Computed values

| Compound | Space group | System | Theory | Volume [Å³ per atom] | lab value |
|---|---|---|---|---|---|
| galena (lead sulfide) | Fm3̄m, cubic | +0.5% (110) biaxial strain | AM05 | 26.6 | unstrained PbS (Fm-3m): volume 26.15 Å³/atom (diffraction) |
| Cu₂Ag₂SnSb | P4mm, tetragonal | - | LDA | 17.3 | - |
| Mn2CoGe | F-43m | +1.5% uniaxial strain along [001] | LDA | 11.0 | - |
| Lu3Cu4Si4 | Immm | - | r²SCAN | 15.8 | - |
| zinc cyanamide (ZnCN₂) | R3̄m, rhombohedral | - | WC | 10.6 | ZnCN2 (I-42d): volume 13.16 Å³/atom (293 K, diffraction) |
| RbLaS₂ | R3̄m, rhombohedral | - | r2SCAN+rVV10 | 30.4 | volume 30.54 Å³/atom (293 K, diffraction) |
| Ba₂CuAu₃Sb₄ | P4̄m2, tetragonal | - | r2SCAN+rVV10 | 25.7 | - |
| Hg5SSeTe3 | R3m | +1.6% biaxial strain in the (0001) plane | SOGGA | 31.7 | - |
| Pt4Ag3Sn | I4/mmm | -1.2% biaxial strain in the (110) plane | SG4 | 15.9 | - |
| LaAg5 | F-43m | - | r²SCAN | 20.5 | - |
| AuCu2Li | I-4m2 | +2.4% biaxial strain in the (110) plane | PET-OMAD-S (machine-learned potential) | 13.3 | - |
| LaBiO₃ | R3̄, rhombohedral | - | r²SCAN | 17.3 | - |
| Ga5PAs4 | I-4m2 | +0.8% biaxial strain in the (001) plane | HSE | 22.6 | - |
| VW₂AlC₂ | P6₃/mmc, hexagonal | - | PET-OMat-S (machine-learned potential) | 11.9 | - |
| SrSnGe2S6 | C2/c | - | r2SCAN+rVV10 | 25.1 | - |
| Cu₂Ge₀.₇₃₃Sn₀.₂₆₇Te₃ | Imm2, orthorhombic | random substitutional alloy | r2SCAN+rVV10 | 26.9 | - |
| CoSi4 | P3121 | - | r²SCAN | 13.7 | - |
| C₈H₁₆Cl₂N₂OPtS | P1̄, triclinic | - | r2SCAN+rVV10 | 10.0 | - |
| C₆I₂F₄ | P2₁/c, monoclinic | - | r2SCAN+rVV10 | 16.6 | volume 17.39 Å³/atom (180 K, diffraction) |
| W5Pt3 | Cmmm | - | r²SCAN | 15.4 | - |
| MnNi₃ | I4/mmm, tetragonal | - | r²SCAN | 11.2 | MnNi3 (Pm-3m): volume 11.60 Å³/atom (diffraction) |
| Na₃Ir₃SeS₅ | Cm, monoclinic | - | r²SCAN | 18.2 | - |
| ordered Ni₃Sn₀.₂₅Ge₀.₇₅ | P4/mmm, tetragonal | - | r²SCAN | 11.4 | - |
| RbPb₂Br₅ | I4/mcm, tetragonal | - | r²SCAN | 33.4 | volume 32.05 Å³/atom (diffraction) |
| Ba₂AgO₂Br | R3̄m, rhombohedral | - | r2SCAN+rVV10 | 26.6 | - |
| AlB2N2P | P3m1 | at 2 GPa | MACE-MPA-0 (machine-learned potential) | 9.6 | - |
| ordered Hf₁.₅Zr₀.₅C | R3̄m, rhombohedral | - | r²SCAN | 16.6 | - |
| niobium oxide dibromide (NbOBr₂) | C2, monoclinic | - | MACE-MPA-0+D3(BJ) (machine-learned potential) | 22.8 | - |
| BH₃Se | Pmc2₁, orthorhombic | - | r2SCAN+rVV10 | 12.4 | - |
| FrBiMgTe₃ | P2₁/m, monoclinic | - | r2SCAN+rVV10 | 40.7 | - |
| Fe₄Ni₂CdGa | P4̄m2, tetragonal | - | GGA-PBEsol | 12.1 | - |
| CuBe₂BS₄ | I4̄2m, tetragonal | - | r2SCAN+rVV10 | 14.2 | - |